Computed values

| formula | space group | case | method | remark | theoretical band gap [eV] | experiment |
|---|---|---|---|---|---|---|
| K2NiF4-type Sr₂VO₄ | - | -1% biaxial strain in the (100) plane | PBEsol+DMFT | - | 0.00 | Sr2VO4 (I4/mmm): band gap = 0.2 eV (film, optical conductivity) |
| Na₄CoAuO₅ | #63 | - | DFT-HSE06 | - | 3.86 | - |
| Rb₂HfBr₂F₄ | #139 | - | DFT-HSE06 | - | 6.73 | - |
| CuIn5Se4S4 | P-42m | - | DFT-HSE06 | - | 1.36 | CuIn5Se4S4 (phase not stated): band gap = 1.3 eV (film, spray-pyrolysed) |
| Cs₃FeO₃ | #14 | - | DFT-r2SCAN | - | 2.20 | - |
| MoO3 | Cmcm | +0.8% biaxial strain in the (100) plane | DFT-HSE06 | - | 1.09 | unstrained MoO3 (Pnma): band gap = 2.9 eV |
| Sc₃O₃(PO₄) | #160 | - | DFT-r2SCAN | - | 5.29 | - |
| dicalcium cuprate | #71 | at 10 GPa | DFT-HSE06 | - | 0.00 | Ca2CuO3 (Immm) at ambient pressure: band gap = 1.7 eV (electron spectroscopy) |
| Ba | Im-3m | +1.5% biaxial strain in the (001) plane | HSEsol | - | 0.00 | unstrained Ba (bcc, Im-3m): band gap = 0 eV (a metal, no gap) |
| silver(I) arsenate | #161 | - | DFT-r2SCAN | - | 0.39 | Ag3AsO4 (P-43n): band gap = 1.55 eV (powder, diffuse reflectance) |
| NGO | #62 | +1% biaxial strain in the (001) plane | DFT-PBEsol | doubtful | 0.35 | unstrained NdGaO3 (Pnma): band gap = 3.8 eV (single crystal) |
| Sr₂FeZrO₆ | #123 | - | r²SCAN+U | - | 0.00 | - |
| Zn₂SeS | #115 | - | GW (G₀W₀@HSE06) | - | 3.41 | - |
| FeSc3O6 | Ia-3 | - | r²SCAN+U | - | 2.80 | - |
| CaYPt2 | Amm2 | - | DFT-r2SCAN | - | 0.00 | - |
| zinc(II) oxide | - | - | optB88-vdW | - | 0.82 | band gap = 3.4 eV |